| crystal | symmetry | case | lab value | method | remark | result |
|---|---|---|---|---|---|---|
| LiBF4 | I41/amd | - | LiBF4 (P3121): volume 12.67 Å³/atom (200 K, diffraction) | GGA-PBEsol | - | cell volume per atom 9.9 Å3/atom |
| Cs₄Tl₃Fe₂F₁₁ | I4/mmm | - | - | r2SCAN+U | - | cell volume per atom 20.6 Å3/atom |
| CuRh3 | Pm-3m | - | - | GGA-PBEsol | - | GH 107.7 GPa; Young's modulus (Voigt–Reuss–Hill average) 283.3 GPa; largest normal-mode wavenumber at the simulation cell's Brillouin-zone center 235.1 cm^-1; mixing enthalpy (reference states: Rh and Cu, both in space group Fm3̄m) 116.0 meV/atom; isotropic Poisson ratio (VRH) 0.315; isotropic aggregate VP 5.816 km s⁻¹ |
| L11 PtCu | R-3m | at 3 GPa | - | r²SCAN | - | average DOS within approximately ±0.2 eV of the Fermi level 0.382 states/eV per atom; average band velocity magnitude at EF 8.117 10⁵ m/s |
| ordered W₀.₅Mo₀.₅SeTe | P6̄m2 | Nb on the W site, 1 in 4 | - | LDA | - | theoretical max. energy gap near EF 0.413 eV; theoretical ε(lowest unoccupied) − ε(highest occupied) 0.000 eV |
| HfSi4C5 | I-4m2 | - | - | TASK | - | effective mass of electrons 0.29 mₑ |
| ScInGaN₃ | P3m1 | - | - | PET-OMAD-S (machine-learned potential) | - | cell volume per atom 11.0 Å3/atom |
| Al₄BiAs₂Sb | R3m | - | - | GGA-PBE | - | cell volume per atom 27.4 Å3/atom |
| ordered Cd₀.₆Hg₀.₂Zn₀.₂Te | Cm | - | - | MACE-MPA-0 (machine-learned potential) | without LO-TO splitting | highest Γ-point phonon frequency 162 cm^-1 |
| CsAu3Te2 | P-3m1 | - | - | WC | - | effective mass of electrons 0.25 mₑ |
| KTaO₃ | Pm3̄m | -3% uniaxial strain along [001] | unstrained KTaO3 (Pm-3m): volume 12.69 Å³/atom (298 K, diffraction) | GGA-PBEsol | - | cell volume per atom 12.4 Å3/atom |
| Tl2SnCl6 | Fm-3m | temperature: 600, doping: 21 | - | r²SCAN | - | conductivity mass for p-type doping of 10²¹ cm⁻³ at 600 K 2.01 mₑ; p-type Fermi surface complexity factor Nv*K* (10²¹ cm⁻³, 600 K) 4.4; peak thermoelectric power factor (PF) for holes along the most favourable axis at 600 K with a constant relaxation time of 10 fs 63.9 μW/(cm K²) |
| ordered Ga₀.₈Al₀.₂Sb | R3m | - | - | GGA-PBEsol | - | wavenumber of the lowest-lying optical phonon at the Brillouin zone centre (negative if imaginary) 32.93 cm^-1 |
| BaMg₂Bi₂ | P3̄m1 | - | a = 4.86, c = 8.22 Å (diffraction), density 5.95 g/cm³ (Al2CaSi2 type, X-ray density) | GGA-PBEsol | - | lattice constant a 4.852 Å; lattice parameter c 8.167 Å; density ρ 6.023 g/cm3; mean NN distance 3.069 Å |
| cubic PbHfO₃ | Pm3̄m | - | PbHfO3 (perovskite, Pbam): band gap 3.4 eV (optical measurement) | rev-vdW-DF2 | - | theoretical direct gap Eg,dir 2.459 eV |
| CoAl | P4/mmm | on the lattice of TaAl | - | r²SCAN | - | average DOS within approximately ±0.2 eV of the Fermi level 0.371 states/eV per atom; average band velocity magnitude at EF 6.036 10⁵ m/s; spin polarization around the Fermi energy -4.61 %; largest local spin magnetic moment μ_spin 1.885 μ_B |
| LiBaF3 | P63/mmc | - | LiBaF3 (cubic, Pm-3m): density 5.237 g/cm³ (293 K, X-ray density) | r²SCAN | - | density ρ 5.27 g/cm3; cohesive energy of the solid 5.02 eV per atom |
| ordered Al₀.₆₂₅Ga₀.₃₇₅N | P4̄ | -3.6% biaxial strain in the (100) plane | - | HSE06@PBE | - | theoretical bandgap energy 4.43 eV |
| Rb2ZrO3 | Pnma | - | - | r²SCAN | - | net spin moment 0.00 Bohr magnetons per atom |
| Li₂CN₂ | I4/mmm | - | - | GGA-PBEsol | - | theoretical direct gap Eg,dir 3.645 eV |
| NbO(AsO₄) | P4/n | - | - | r²SCAN | - | net spin moment 0.00 Bohr magnetons per atom |
| SrGaSiH | P3m1 | - | - | r2SCANh | - | theoretical minimum direct energy gap 1.86 eV; density ρ 4.14 g/cm3; energy above the lowest-energy combination of other phases -19 meV/atom |
| BaGa2Se4 | Cccm | - | - | r²SCAN | - | theoretical minimum direct energy gap 2.38 eV |
| NaTl₂Sn | I4/mmm | - | - | r²SCAN | - | density ρ 8.28 g/cm3; cohesive energy of the solid 2.22 eV per atom; D(EF) 0.395 per eV per atom |
| InGa₂N₃ | P3m1 | - | - | GFN1-xTB (tight binding) | - | cell volume per atom 14.2 Å3/atom |
| silica ferrierite with 0 Ge and copper sited at framework gallium | - | - | - | r2SCAN-D4 | - | −ΔE_ads(CO) 162 kJ mol⁻¹; −ΔE_ads(N₂) 78.3 kJ mol⁻¹; −ΔE_ads(CO₂) 47.1 kJ mol⁻¹; PLD 3.9 Å |
| ThNBr | P4/nmm | - | - | r2SCAN+rVV10 | - | net spin moment 0.00 Bohr magnetons per atom |
| cubic Pb₂MgTeO₆ | - | - | - | r²SCAN | - | density ρ 8.64 g/cm3; energy above the lowest-energy combination of other phases 6 meV/atom; cohesive energy of the solid 4.28 eV per atom |
| ZrI₃ | P6₃/mcm | - | density 5.18 g/cm³ (hexagonal) | r2SCAN+D4 | - | density ρ 5.00 g/cm3; energy above the lowest-energy combination of other phases 7 meV/atom |
| rock-salt RbCl | Fm-3m | - | shear modulus 7.4 GPa (polycrystal, 298 K), Young's modulus 19 GPa (polycrystal, 298 K), C11 36.3 GPa (295 K), C12 6.1 GPa (rock salt, single crystal), C44 4.8 GPa (rocksalt) | GGA-PBE | - | GH 7.67 GPa; Young's modulus (Voigt–Reuss–Hill average) 19.51 GPa; elastic stiffness constant C11 31.80 GPa; elastic stiffness constant C12 5.42 GPa; elastic stiffness constant C44 5.25 GPa; largest normal-mode wavenumber at the simulation cell's Brillouin-zone center 116.0 cm^-1 |
| TiBr3 | Pm-3m | double counting: following, kelvin: 600 | - | PBEsol+DMFT at 600 K | - | percentage of magnetic-ion-derived states at the poorer edge of the DMFT gap Eg, reported as 0 if Eg is zero or set by a wide band 0.0 % |
| RbI₅ | Cc | - | - | r2SCAN+rVV10 | - | density ρ 4.48 g/cm3; cohesive energy of the solid 1.92 eV per atom |